By experiment, one obtains for Si2Hg6O7 (C2/m, Z = 2, diffraction) a volume of the conventional unit cell of 502.3 Å³.